a hybrid's calculation of manganese's light (HSE06 ΔSCF on r2SCAN+U's structure, scaled to measurement) gives MgAlBO4 (Pnma) a Mn²⁺ photoluminescence (PL) energy of 1.83 eV.
a hybrid's calculation of manganese's light (HSE06 ΔSCF on r2SCAN+U's structure, scaled to measurement) predicts that AgZn2AlS4 (#121) has a Mn²⁺ photoluminescence (PL) energy of 2.079 eV.